First-principles data

| Compound | Space group | System | Functional | Remark | Result | experiment |
|---|---|---|---|---|---|---|
| NiAs-type MgSe | P6<sub>3</sub>/mmc | - | r²SCAN | - | entropy at 298.15 K 63.50 J/(mol K) | MgSe (phase not stated): standard entropy = 62.8 J/(mol K) (298 K) |
| Ba<sub>4</sub>AgIn | P4/mmm | - | r²SCAN | - | energy above the convex hull 38 meV per atom; E<sub>coh</sub> 2.52 eV per atom; D(E<sub>F</sub>) 0.76 per eV per atom; bare electronic specific heat coefficient γ 10.74 mJ/(mol K²); density 4.59 g/cc | - |
| ZrNi<sub>2</sub>Zn<sub>3</sub> | P6/mmm | - | PBEsol+DMFT | - | coefficient of the T-linear term in the electronic heat capacity 13.386 mJ/(mol K²) | - |
| CdHfO3 | Pnma | - | r²SCAN, harmonic | - | first phonon band gap edge ratio from r2SCAN (upper/lower, 1 when there is no gap) 1.13; r2SCAN zero-point vibrational energy 55.6 meV per atom; phonon entropy at 298 K calculated with r2SCAN 123.0 J/(mol K) | - |
| 1T-PdTe<sub>2</sub> | - | -2.25% uniaxial strain along [0001] | PBEsol+DMFT | - | coefficient of the T-linear term in the electronic heat capacity 3.498 mJ/(mol K²) | PdTe2 (P-3m1): Sommerfeld coefficient = 6 mJ/(mol K²) (from 0.4 to 3 K, from the normal state's heat capacity, on a single crystal) |
| HfN | P6<sub>3</sub>/mmc | - | GGA-PBEsol | - | entropy at 298.15 K 40.82 J/(mol K) | HfN (Fm-3m): standard entropy = 45 J/(mol K) (298 K) |
| Hf<sub>2</sub>Rh<sub>3</sub>Zn<sub>2</sub> | C2/m | - | r²SCAN | - | energy above the convex hull 72 meV per atom; E<sub>coh</sub> 5.33 eV per atom; D(E<sub>F</sub>) 0.37 per eV per atom; bare electronic specific heat coefficient γ 6.02 mJ/(mol K²); density 11.79 g/cc; SOC-corrected formation energy -0.763 eV per atom | - |
| Mg<sub>2</sub>RhAu<sub>4</sub> | I4/mmm | - | r²SCAN | - | energy above the convex hull 31 meV per atom; E<sub>coh</sub> 3.62 eV per atom; D(E<sub>F</sub>) 0.33 per eV per atom; bare electronic specific heat coefficient γ 5.46 mJ/(mol K²); density 12.37 g/cc; SOC-corrected formation energy -0.415 eV per atom | - |
| SrCa<sub>2</sub>Zn<sub>9</sub> | R-3m | - | r²SCAN | - | energy above the convex hull 21 meV per atom; E<sub>coh</sub> 1.87 eV per atom; D(E<sub>F</sub>) 0.38 per eV per atom; bare electronic specific heat coefficient γ 10.8 mJ/(mol K²); density 5.54 g/cc | - |
| PtSi | P4/nmm | - | r²SCAN | - | energy above the convex hull 71 meV per atom; E<sub>coh</sub> 5.79 eV per atom; D(E<sub>F</sub>) 0.12 per eV per atom; bare electronic specific heat coefficient γ 0.54 mJ/(mol K²); density 12.76 g/cc; SOC-corrected formation energy -0.590 eV per atom | PtSi (orthorhombic, Pnma): density = 12.4 g/cm³ (298 K); PtSi (Pnma): formation enthalpy = -120 kJ/mol (298.15 K) |
| SrNi2Si | Pmmn | - | PBEsol+DMFT | - | coefficient of the T-linear term in the electronic heat capacity 4.092 mJ/(mol K²) | - |
| ScO | Pmmn | - | r²SCAN | - | energy above the convex hull 76 meV per atom; E<sub>coh</sub> 6.57 eV per atom; D(E<sub>F</sub>) 0.21 per eV per atom; bare electronic specific heat coefficient γ 0.98 mJ/(mol K²); density 3.52 g/cc | - |
| MgZr<sub>3</sub>N | Pm-3m | - | r²SCAN | - | S<sub>vib</sub>(50 K) 10.5 J/(mol K); S<sub>vib</sub>(100 K) 40.5 J/(mol K); S<sub>vib</sub>(200 K) 96.0 J/(mol K); S<sub>vib</sub>(298 K) 137.5 J/(mol K); S<sub>vib</sub>(600 K) 218.5 J/(mol K); S<sub>vib</sub>(1000 K) 280.5 J/(mol K) | - |
| Ti<sub>4</sub>CuGe<sub>3</sub> | I4/mcm | - | r²SCAN | - | energy above the convex hull 60 meV per atom; E<sub>coh</sub> 4.87 eV per atom; D(E<sub>F</sub>) 0.71 per eV per atom; bare electronic specific heat coefficient γ 13.28 mJ/(mol K²); density 6.44 g/cc | - |
| WRuIrRh | Pmmm | - | PBEsol+DMFT | - | coefficient of the T-linear term in the electronic heat capacity 4.400 mJ/(mol K²) | - |
| Pd2GeO6 | C2/m | - | r²SCAN+rVV10 | - | S<sub>vib</sub>(50 K) 7.2 J/(mol K); S<sub>vib</sub>(100 K) 27.0 J/(mol K); S<sub>vib</sub>(200 K) 78.3 J/(mol K); S<sub>vib</sub>(298 K) 131.4 J/(mol K); S<sub>vib</sub>(600 K) 259.2 J/(mol K); S<sub>vib</sub>(1000 K) 367.2 J/(mol K) | - |
| UV<sub>2</sub>Al<sub>20</sub> | Fd-3m | - | r²SCAN | - | energy above the convex hull 0.0 meV per atom; E<sub>coh</sub> 3.98 eV per atom; D(E<sub>F</sub>) 0.39 per eV per atom; bare electronic specific heat coefficient γ 21.2 mJ/(mol K²); density 3.94 g/cc; SOC-corrected formation energy -0.213 eV per atom | - |
| Zr3ScFeCo3 | C2/c | - | PBEsol+DMFT | - | coefficient of the T-linear term in the electronic heat capacity 39.832 mJ/(mol K²) | - |
| Sc<sub>2</sub>RuGa | P4/mmm | - | r²SCAN | - | energy above the convex hull 47 meV per atom; E<sub>coh</sub> 4.96 eV per atom; D(E<sub>F</sub>) 0.43 per eV per atom; bare electronic specific heat coefficient γ 4.04 mJ/(mol K²); density 6.24 g/cc | - |
| Sr<sub>2</sub>PdCuGa<sub>4</sub> | Amm2 | - | r²SCAN | - | energy above the convex hull 42 meV per atom; E<sub>coh</sub> 3.41 eV per atom; D(E<sub>F</sub>) 0.41 per eV per atom; bare electronic specific heat coefficient γ 7.68 mJ/(mol K²); density 6.07 g/cc | - |
| Y<sub>2</sub>Pd<sub>4</sub>CuSb<sub>3</sub> | P-4m2 | - | r²SCAN | - | energy above the convex hull 124 meV per atom; E<sub>coh</sub> 4.37 eV per atom; D(E<sub>F</sub>) 0.46 per eV per atom; bare electronic specific heat coefficient γ 10.7 mJ/(mol K²); density 8.36 g/cc; SOC-corrected formation energy -0.751 eV per atom | - |
| Sc<sub>4</sub>GeSe<sub>2</sub>S | P2/m | - | r²SCAN | - | energy above the convex hull 13 meV per atom; E<sub>coh</sub> 5.22 eV per atom; D(E<sub>F</sub>) 0.38 per eV per atom; bare electronic specific heat coefficient γ 7.12 mJ/(mol K²); density 4.61 g/cc | - |
| Pt<sub>2</sub>Ni<sub>3</sub> | Immm | - | PBEsol+DMFT | - | coefficient of the T-linear term in the electronic heat capacity 45.795 mJ/(mol K²) | - |
| Li<sub>7</sub>Sn<sub>3</sub> | P2<sub>1</sub>/m | - | r²SCAN | - | energy above the convex hull 0.0 meV per atom; E<sub>coh</sub> 2.51 eV per atom; D(E<sub>F</sub>) 0.16 per eV per atom; bare electronic specific heat coefficient γ 3.7 mJ/(mol K²); density 3.69 g/cc; SOC-corrected formation energy -0.432 eV per atom | density = 3.72 g/cm³ (monoclinic, directly measured density) |
| Zr<sub>2</sub>Ni<sub>2</sub>Cu<sub>5</sub> | C2/m | - | r²SCAN, quasi-harmonic to first order, at constant pressure, with the electrons' part, if any | - | r2SCAN isobaric heat capacity at 300 K 218.7 J/(mol K) | - |
| NaTl2NpCl8 | P2/m | - | r²SCAN+rVV10 | - | energy above the convex hull 108 meV per atom; E<sub>coh</sub> 3.43 eV per atom; D(E<sub>F</sub>) 0.18 per eV per atom; bare electronic specific heat coefficient γ 5.3 mJ/(mol K²); density 4.30 g/cc; SOC-corrected formation energy -1.630 eV per atom | - |
| Mg<sub>7</sub>Ag<sub>2</sub>Au<sub>2</sub> | Imm2 | - | r²SCAN | - | energy above the convex hull 25 meV per atom; E<sub>coh</sub> 2.58 eV per atom; D(E<sub>F</sub>) 0.30 per eV per atom; bare electronic specific heat coefficient γ 7.7 mJ/(mol K²); density 6.17 g/cc; SOC-corrected formation energy -0.361 eV per atom | - |
| TiAlSe | P4/nmm | on the lattice of ZrAlSe | PBEsol+DMFT | - | coefficient of the T-linear term in the electronic heat capacity 5.853 mJ/(mol K²) | - |
| amorphous Sb17Ge13Te59Se11 | - | - | r²SCAN+rVV10 | a learned potential made the glass | S<sub>vib</sub>(300 K) 5.82 k_B per atom; ZPVE 19.0 meV per atom | - |
| BaZr<sub>3</sub>Se<sub>6</sub> | P2<sub>1</sub>/m | - | r²SCAN+rVV10 | - | energy above the convex hull 68 meV per atom; E<sub>coh</sub> 5.35 eV per atom; D(E<sub>F</sub>) 0.30 per eV per atom; bare electronic specific heat coefficient γ 7.0 mJ/(mol K²); density 5.74 g/cc | - |
| Y3Mg3Pd2Al | P-62m | - | r²SCAN | - | energy above the convex hull 59 meV per atom; E<sub>coh</sub> 3.77 eV per atom; D(E<sub>F</sub>) 0.79 per eV per atom; bare electronic specific heat coefficient γ 16.74 mJ/(mol K²); density 4.78 g/cc | - |
| ordered Al<sub>0.75</sub>Ga<sub>0.25</sub> | Pm-3m | - | GGA-PBEsol | - | lowest zone-centre optic mode frequency (negative when imaginary) 125.8 cm-1; mean linear expansion coefficient α at 300 K 23.70 ×10⁻⁶ K⁻¹; Grüneisen parameter at 300 K 2.222; isobaric heat capacity at 300 K 24.77 J/(mol K); entropy at 298.15 K 32.58 J/(mol K) | - |